r2SCAN meta-GGA run on lead magnesium tungstate (100) (space group Pa-3, cubic) finished: surface ionization energy = 6.13 eV
HSE06 with spin–orbit coupling run on alpha-arsenic triselenide, electrons in the conduction band finished: highest power factor over relaxation time (300 K) = 18 ×10¹⁰ W/(m K² s), highest power factor over relaxation time (600 K) = 30 ×10¹⁰ W/(m K² s), highest power factor over relaxation time (900 K) = 38 ×10¹⁰ W/(m K² s)
r2SCAN meta-GGA run on BiAu7Sr2 (space group P-4m2, tetragonal) finished: permittivity at 633 nm (ε1) = -8.3, permittivity at 633 nm (ε2) = 14
r²SCAN+rVV10 run on La8AsP3S4 (space group R-3m) finished: plasma frequency = 4.07 eV, rms Fermi velocity = 6.87 ×10⁵ m/s, resistivity times mean free path = 21.1 ×10⁻¹⁶ Ω m², lowest plasma frequency = 4.04 eV, highest plasma frequency = 4.15 eV, resistivity times mean free path along best axis = 20.5 ×10⁻¹⁶ Ω m²
r²SCAN+rVV10 with HSE06 band edges run on Cc Cu2GeSe3(010) on P41212 MgAs4(100) finished: valence offset (film less substrate) = -0.14 eV, conduction offset (film less substrate) = -1.06 eV
r²SCAN+rVV10 run on AlLa6Sb2 (space group P-62m, hexagonal) finished: net magnetic moment = 0.70 μB per atom
r2SCAN meta-GGA run on LaThGe2MoN7 (space group Cmm2), (010) surface finished: surface energy = 1.73 J/m²
DFT (PBE) run on MnCuO2 (space group C2/m, monoclinic) finished: lattice constant b = 2.882 Å, lattice constant c = 5.917 Å, cell angle β = 103.75 degrees [experimental value: b = 2.883, c = 5.891 Å (powder XRD, on the paper's own axes)]
r²SCAN with spin–orbit coupling run on Co2FeGe2 (space group Pmma, orthorhombic) finished: magnetic anisotropy constant = 0.21 MJ/m³, magnetic anisotropy energy = 0.042 meV per magnetic atom, magnetic anisotropy field = 0.79 T, magnetic hardness parameter = 0.76, bound on the energy product = 91 kJ/m³, spin magnetisation = 0.68 T
r2SCAN meta-GGA run on ZrFe4Ag (space group F-43m) finished: states at the Fermi level per eV per atom of its element (Zr 4d) = 0.43, states at the Fermi level per eV per atom of its element (Fe 3d) = 0.21, states at the Fermi level per eV per atom of its element (Ag 4d) = 0.029
r2SCAN meta-GGA run on InAuPd (space group I4mm, tetragonal), -0.75% [001] uniaxial strain finished: density of states within about 0.2 eV of the Fermi level = 0.338 states/eV per atom, mean Fermi velocity = 11.04 10⁵ m/s, energy relative to the unstrained cell = 0.190 meV/atom, uniaxial stress, positive in tension = -0.559 GPa
r²SCAN+U run on FeBaKO3 (space group Cmce, orthorhombic) finished: rms displacement along one axis at 0 K (K) = 0.064 Å, rms displacement along one axis at 0 K (Ba) = 0.039 Å, rms displacement along one axis at 0 K (Fe) = 0.041 Å, rms displacement along one axis at 0 K (O) = 0.068 Å
r²SCAN+rVV10 run on amorphous Al0.56Zr0.26Hf0.18O1.72 (remark: a learned potential made the glass; this method failed its lab check; its conductivities tend to be low) finished: Allen-Feldman thermal conductivity (100 K) = 0.422 W/(m K), Allen-Feldman thermal conductivity (150 K) = 0.639 W/(m K), Allen-Feldman thermal conductivity (200 K) = 0.808 W/(m K), Allen-Feldman thermal conductivity (250 K) = 0.934 W/(m K), Allen-Feldman thermal conductivity (400 K) = 1.15 W/(m K), Allen-Feldman thermal conductivity (500 K) = 1.21 W/(m K)
r2SCAN meta-GGA run on MnRuAs2 (space group Pmn21) finished: site moments (Mn) = 3.38 μB
r2SCAN meta-GGA run on ScHf2Pd3 (space group P4/mmm) finished: plasma frequency = 5.40 eV, rms Fermi velocity = 4.85 ×10⁵ m/s, resistivity times mean free path = 8.77 ×10⁻¹⁶ Ω m², lowest plasma frequency = 4.09 eV, highest plasma frequency = 5.95 eV, resistivity times mean free path along best axis = 7.43 ×10⁻¹⁶ Ω m²
r²SCAN+U run on Pd0.75V0.25F3 (space group C2/c, monoclinic), substitutionally disordered alloy finished: formation energy = -1.93 eV per atom